r2SCAN predicts that Sc7Sn3 (Immm) has an elastic tensor component C44 of 18.0 GPa, an elastic tensor component C55 of 44.3 GPa and an elastic tensor component C66 of 46.8 GPa.

r2SCAN gives Gd₅Sn₃O (I4/mcm, #140) a mean atomic volume of 26.4 A^3/atom.

HSE06 gives NiCo₅O₁₂ (P-1, #2) a highest Co on-site moment magnitude within atom-centered spheres of 1.03 μB.

r2SCAN gives Sc₄ZrN₅ (I4/m, #87) ((100) biaxial strain, ε = +0.5%) a density of electronic states g(E) within roughly 0.2 eV on either side of the Fermi level of 0.144 states/eV per atom, a ΔE vs. the undeformed cell of 0.904 meV/atom and an avg. in-plane stress (+ = tension) of 2.493 GPa.

r2SCAN predicts that AgMgPt₂O₆ (Cmmm, #65) (temperature: 600 K) has a κ_L along a in a single 100 nm grain of 4.6 W/m·K, a grain-interior phonon thermal conductivity parallel to b at 100 nm grain size of 3.6 W/m·K and a phonon thermal conductivity in the c direction inside one 100 nm grain of 9.0 W/m·K.

v2-sregTM gives TaCr₈ (I4/mmm, #139) (shear strain of +3.38% between the [100] and [001] directions) a density of electronic states g(E) within roughly 0.2 eV on either side of the Fermi level of 0.596 states/eV per atom.

HSE06 with spin–orbit coupling gives valence-band holes in ReP₃ (Pnma, #62) a S (300 K, doping 1e+18 cm⁻³) of 367 μV K⁻¹, a S (300 K, doping 1e+19 cm⁻³) of 188 μV K⁻¹, a S (300 K, doping 1e+20 cm⁻³) of 89 μV K⁻¹ and a S (300 K, doping 1e+21 cm⁻³) of 37 μV K⁻¹.

r2SCAN predicts that Ti₄WRu₃ (P4/mmm, #123) has a mean atomic volume of 14.8 A^3/atom.

r2SCAN on a learned potential's paths gives Vac_B migration in AlB2-type VB₂ (path: the easiest that leads in all three directions) a migration barrier E_m for 3D percolation of 3.56 eV.

r2SCAN predicts that CaPt₃O₆ (Immm, #71) (remark: without scattering by electrons) has a phononic thermal conductivity κ_ph parallel to the crystallographic a axis at 300 K from the BTE at the r2SCAN level of 36.98 W/m·K, a lattice thermal conductivity along the b axis at 300 K (BTE, r2SCAN) of 6.93 W/m·K, a c-axis phonon thermal conductivity κ_ph at T = 300 K (Boltzmann transport equation, r²SCAN meta-GGA) of 11.51 W/m·K, a directionally averaged lattice thermal conductivity κ_l at 300 K for a monoisotopic composition (Peierls–Boltzmann equation, r2SCAN) of 18.71 W/m·K and a lattice thermal conductivity along the most conductive direction at 300 K (BTE, r2SCAN) of 36.98 W/m·K.

r2SCAN predicts that Rb₂PbCd₂S₄ (C2/m, #12) has an E_f of -1.00 eV/atom.

HSE06 predicts that Zn on Mo's site in 2H-MoS2 (P63/mmc) (remark: further charges may be stable) has an E_ZPL (hole capture, initial charge -2) of 1.15 eV, a d_FC (hole capture, initial charge state -2) of 0.03 eV, an emission maximum assuming radiative hole capture by a center of charge -2 of 1.13 eV and an emission linewidth at 300 K for hole capture by the -2 charge state of 0.09 eV.

r2SCAN+rVV10 gives CuPtS₄ (C2/c, #15) an EFG tensor eigenvalue V_zz for Cu of -0.42 ×10²¹ V/m², a Cu quadrupolar asymmetry parameter η_Q of 0.25, a Cu quadrupolar coupling magnitude of 2.24 MHz and a highest ν_NQR(Cu) of 1.13 MHz.

r2SCAN predicts that NiPd₄ (R-3m, #166) has a highest magnetic moment on any atom of 1.14 μB, a net magnetization of 0.38 T, an unsigned degree of spin polarisation at E_F of 60 % and an energy gain of the FM state over the most stable alternative spin configuration of 22 meV per magnetic atom.

HSE06 gives GeO₂(010) surface (Pna2₁, #33) (d_slab = 10.8 Å) a calculated minimum direct band gap of 4.075 eV. As measured, bulk GeO2 (rutile, P42/mnm) has a band gap of 4.6 eV (single crystal, spectroscopic ellipsometry).

r2SCAN predicts that Na₄RuN₃ (Cc, #9) has a maximum spin moment within an atomic sphere of 0.31 μB, an average spin splitting in the highest 1 eV of occupied states of 0.012 eV, an average spin splitting within 1 eV above the conduction band minimum of 0.055 eV and a total energy of the lowest non-AM ordering minus that of the lowest AM ordering of 0.3 meV per magnetic atom.